Computed values

[r2SCAN+U+rVV10] MnMoO4·H2O [P-1]: formation energy from the elements = -1.71 eV/atom
[DFT-r2SCAN] Lu2Pt2Sn [P42/mnm], no spin: density = 13.72 g/cm^3, crystal binding energy relative to isolated atoms = 5.85 eV/atom, DOS at the Fermi level = 0.42 per eV per atom
[DFT-PBEsol] zinc-blende AlAs [F-43m]: isotropic average of the lattice thermal conductivity tensor at 300 K = 73.49 W/m-K, direction-averaged lattice contribution to the thermal conductivity at 300 K with every element isotopically pure = 73.49 W/m-K [experiment: thermal conductivity = 84 W/(m K) (bulk, approximate value)]
[DFT-PBEsol] Ca2AsCl [R-3m]: lowest Γ-point phonon frequency excluding acoustic modes (imaginary reported as negative) = 83.93 cm^-1, mean high-frequency relative permittivity = 6.145, long-wavelength refractive index n∞ averaged over polarisation directions = 2.479
[revTPSS] antiperovskite MgCNi3: average volume per atom = 10.8 Å3/atom
[PET-OMat-S (machine-learned potential)] Ti3NbN4 [Pm-3m]: lowest Γ-point phonon frequency excluding acoustic modes (imaginary reported as negative) = 149.7 cm^-1
[GW (G0W0 from PBE)] c-boron phosphide, +3.38% shear, axes [110] and [001]: theoretical minimum direct band gap = 3.862 eV [experiment: BP (F-43m): smallest direct gap = 4.25 eV (film, photo- and electroreflectance)]
[PET-OMat, quasi-harmonic to first order (on a structure that the potential relaxed and DFT didn't)] Th3SiC [Cmcm]: MLIP-predicted CLTE at T = 300 K, averaged over the three axes = 6.6 10⁻⁶/K, Grüneisen γ (300 K, ML potential) = 0.93, linear thermal expansion coefficient along the a axis at 300 K from a machine-learning potential = -2.3 10⁻⁶/K, b-axis CTE at 300 K (ML potential) = 18.5 10⁻⁶/K, coefficient of linear thermal expansion parallel to c at 300 K (machine learning force field) = 3.6 10⁻⁶/K
[DFT-PBEsol] ordered Ta0.5Nb0.5P [Pc]: lowest Γ-point phonon frequency excluding acoustic modes (imaginary reported as negative) = 137.6 cm^-1
[DFT-PBEsol] LaGa2 [P6/mmm]: density = 6.684 g/cm^3, average nearest-neighbor distance = 2.743 angstrom, a-axis lattice constant = 4.272 angstrom, lattice constant c = 4.374 angstrom, average distance from the La site to its 12 nearest neighbors = 3.297 angstrom [experiment: a = 4.329 Å (hexagonal)]
[r2SCAN, for the best-conducting or the mean polarisation] ScGa3Al2 [P4/mmm]: Epl of the lowest plasmon mode (best-conducting or average polarization) = 15.11 eV
[DFT-r2SCAN] Na10Li18Si7O28 [P1], interstitial oxygen: binding energy of a single interstitial O atom = 0.27 eV, lattice volume expansion due to a single oxygen interstitial = 10.5 Å^3, net spin moment change of the simulation cell after inserting one oxygen atom = 0.00 μB
[PBEsol+SOC] YZnSn [P63mc], using the YAuSn cell parameters: density of states N(E) averaged over approximately EF ± 0.2 eV = 0.485 states/eV per atom
[DFT-r2SCAN] Sc2CI [P63/mmc]: average volume per atom = 18.9 Å3/atom
[DFT-r2SCAN] TbAuIn [P63/mmc], spin polarization neglected: density = 11.35 g/cm^3, DOS at the Fermi level = 0.504 per eV per atom
[a learned potential, harmonic, on a structure that the potential relaxed and DFT didn't] Re3SnAs6 [Fmm2], element: Sn: wavenumber of the lowest-lying q = 0 optical phonon computed with an ML potential (negative for an unstable mode) = 83 cm^-1, maximum phonon frequency at Γ from a machine-learned interatomic potential (no NAC) = 278 cm^-1, phonon ω_min over cell-doubling q (ML potential, < 0 if imaginary) = 72 cm^-1, wavenumber of the largest imaginary mode from a machine-learned force field (written as negative, 0 if absent) = 0 cm^-1, maximum phonon frequency (machine-learning potential) = 286 cm^-1, MLIP-predicted mean phonon wavenumber = 190 cm^-1